Mn2VAl (P4/mmm) by r2SCAN → net magnetic moment μ 1.0 μ_B/atom; vs measured: Mn2VAl (full Heusler, Fm-3m): saturation moment per atom = 0.485 μB (5 K, magnetisation)
Ag2Cl9K3Ni (P-3m1) by r²SCAN+U+rVV10 → net magnetic moment μ 0.0 μ_B/atom
BiCu2VO6 (P-1) by r2SCAN → net magnetic moment μ 0.0 μ_B/atom
Sc2MnAlBi (P2/m) by r²SCAN+rVV10 (remark: the magnetic order is undecided) → net magnetic moment μ 0.7 μ_B/atom
BeGaAlSiN4 (Pc) by r2SCAN → net magnetic moment μ 0.0 μ_B/atom
AlBa3N3 (P21/c) by HSE06 → net magnetic moment μ 0.0 μ_B/atom
NiScY2 (Pnma) by r2SCAN → net magnetic moment μ 0.0 μ_B/atom
BaSc2Sn3 (P-1) by r2SCAN (remark: the magnetic order is undecided) → net magnetic moment μ 0.0 μ_B/atom